First-principles data

AlCuRu2 (I-4m2) by DFT-LDA -> D(E) averaged from about 0.2 eV below to about 0.2 eV above E_F 0.951 states/eV per atom, avg. Fermi velocity v_F 2.673 10⁵ m/s
Bi2YO4I (P4/mmm) by GGA-PBE -> formation enthalpy -1.97 eV per atom
rhombohedral BiI3 (R-3) by HSE -> computed E_gap 3.11 eV; vs experiment: optical gap = 1.67 eV (rhombohedral R-3, single crystal)
clinopyroxene ZnSiO3 (C2/c) by r²SCAN -> four-phonon contribution to the total scattering rate of heat-carrying phonons at 300 K (BTE, r2SCAN) 18 %
Sr(O2)2 (Immm) by r²SCAN -> magnetic moment 0.00 μB/atom
CuAl2-type In2Ag, at 4 GPa by r²SCAN -> computed E_gap 0.00 eV; vs experiment: In2Ag (C16, I4/mcm) at ambient pressure: band gap = 0 eV (a metal, no gap)
ScNaI3 (P-6c2) by r2SCAN+rVV10, from the Fermi surface -> direction-averaged plasma frequency 1.87 eV
Cs2NaNbF6 (Fm-3m) by r²SCAN -> bulk modulus B 41 GPa